Computed values

Formula, Symmetry, Case, Functional, Remark, Result, lab value
ordered In0.5Ga0.5As0.5P0.5, R3m, hole transport, r2SCAN+SOC, "The undoped crystal's own electrons and holes change the coefficient by 10 μV/K or more up to 10¹⁸ per cm³ at 600 K and up to 10¹⁹ at 900 K, and the second set's often at heavier doping and lower temperature too. Those values, of which some even have their sign reversed, hang on the gap, and on giving electrons and holes the same relaxation time. r2SCAN usually makes a gap too narrow. HSE06 gives these bands a gap of 0.61 eV", maximum PF/τ at room temperature with a Seebeck coefficient of at least 100 μV/K in magnitude 4.3 ×10¹⁰ W/(m K² s), -
Rb2PaS3, C2/m, -, r2SCAN+rVV10, -, average net Bader charge per Rb atom 0.80 e; average net Bader charge per Pa atom 2.25 e; average net Bader charge per S atom -1.28 e, -
bismuth-IV, -, under uniaxial strain of +4.5% in the [001] direction, HSE06 hybrid DFT, -, V/N 32 Å3/atom, unstrained Bi (R-3m): volume 35.38 Å³/atom (diffraction)
ScRhZnGa, F-43m, -, r2SCAN meta-GGA, -, Sc 3d PDOS at EF (states/eV/Sc atom) 0.50; Rh 4d PDOS at EF (states/eV/Rh atom) 0.43; Zn 3d PDOS at EF (states/eV/Zn atom) 0.009; Ga 4s PDOS at EF (states/eV/Ga atom) 0.034; Ga 4p PDOS at EF (states/eV/Ga atom) 0.21, -
RuO(SO4), C2/c, -, r2SCAN shifted to the HSE06 gap, -, direct absorption edge (α = 10 μm⁻¹) 2.33 eV; direct optical absorption coefficient α at λ = 589 nm 0.00 per μm; ideal PCE at 0.5 μm absorber thickness (direct transitions only) 15.3 %, -
Cs2SBr4, I4/mmm, -, HSE06 hybrid DFT, -, computed energy band gap 3.0 eV, -
Rb3AgMg2Cl8, P-3m1, -, r2SCAN+rVV10 shifted to the HSE06 gap, -, direct absorption edge (α = 1 μm⁻¹) 6.14 eV; computed onset–gap separation (E_onset − E_gap) 1.05 eV; direct absorption edge (α = 10 μm⁻¹) 7.02 eV; direct optical absorption coefficient α at λ = 589 nm 0.00 per μm; ideal PCE at 0.5 μm absorber thickness (direct transitions only) 0.0 %, -
Y2NiRhGa4, Amm2, -, r2SCAN meta-GGA, -, principal EFG component Vzz at the Ni site 3.09 ×10²¹ V/m²; η of the EFG at Ni 0.59; Ni NQCC (absolute value) 12.1 MHz; Ni NQR frequency ν_NQR (highest line) 6.39 MHz; principal EFG component Vzz at the Rh site -2.31 ×10²¹ V/m²; η of the EFG at Rh 0.92, -
Sc3Ni2In3, P-62m, -, r2SCAN meta-GGA, -, ρλ along the worst axis 28.3 ×10⁻¹⁶ Ω m², -
Ga2Te2Se, Cc, -, r2SCAN+SOC, -, intrinsic S at 600 K -388 uV/K; intrinsic S at 900 K -277 uV/K, -
CuFeF5, P-1, -, r2SCAN+U, -, V/N 13 Å3/atom, -
tin(IV) selenite (Sn(SeO3)2), Pa-3, -, r2SCAN meta-GGA, -, mean on-site interatomic force constant (IFC) for Sn 430 N/m; mean on-site interatomic force constant (IFC) for Se 537 N/m; mean on-site interatomic force constant (IFC) for O 251 N/m, -
TbY3V4O16, C222, -, r2SCAN meta-GGA, -, ΔE(VB1–VB2) 0.03 eV, -
a-Be2Ga2O5/GaN heterojunction, -, -, r2SCAN meta-GGA, a learned potential made the glass, density of the dielectric 3.87 g/cm^3; optical dielectric constant of the insulator 2.96, -
K3NaSn3Se8, P4/nbm, -, r2SCAN meta-GGA, -, cohesive energy 3.16 eV/atom, -
In2Al3P5, I-4m2, -, DFT (PBEsol), -, static k value 12, -